Computed values

r2SCAN+U run on (NH₄)₂NaVF₆ [C2/m] finished: volume = 8.2 Å³ per atom
r2SCAN run on Ca₂Nd₂TeSe₃ [I4/mmm] finished: volume = 28.0 Å³ per atom
r2SCAN run on CsAlBiH [P3m1] finished: volume = 30.5 Å³ per atom
MACE-MPA-0 (machine-learned potential) run on Co2PdSn4 [R-3m], +1.5% biaxial strain in the (0001) plane finished: volume = 19.7 Å³ per atom
r2SCAN+rVV10 run on thallium silver barium iodide TlAgBaI₄ [P2₁/m] finished: volume = 39.8 Å³ per atom
PET-OMAD-S (machine-learned potential) run on 3C-SiC [F-43m] finished: volume = 10.3 Å³ per atom; vs expt.: volume = 10.35 Å³/atom (diffraction)
r2SCAN run on lanthanum platinum boride La₁₅Pt₄₄B₁₆ [I4/mmm] finished: volume = 16.7 Å³ per atom
r2SCAN run on intermetallic La₂Ni [P-62m] finished: volume = 27.0 Å³ per atom